Computed values

According to HSE06+D3, wurtzite cadmium telluride has a theoretical minimum direct energy gap of 1.72 eV, a theoretical band-gap energy (incl. SOC) of 1.42 eV, a density of 5.95 g/cm^3 and a decomposition energy (negative if stable) of 5 meV per atom. Measurements on CdTe (P63mc) find a density of 5.9 g/cm³ (wurtzite, 300 K). Measurements on CdTe (wurtzite, P63mc) find a band gap of 1.53 eV (nanostructure, micro-photoluminescence).

According to hybrid DFT (HSE06), francium manganese chloride (Fr2Mn3Cl8) [C2/m] has a theoretical minimum direct energy gap of 4.67 eV and a theoretical band-gap energy (incl. SOC) of 4.57 eV.

According to hybrid DFT (HSE06), Zn(NH3)2Se4 [P2_1] has a theoretical minimum direct energy gap of 1.95 eV and a theoretical band-gap energy (incl. SOC) of 1.82 eV.

At the DFT (r2SCAN) level, Rb2SrP2O7 [C2/c] shows a theoretical minimum direct energy gap of 5.53 eV.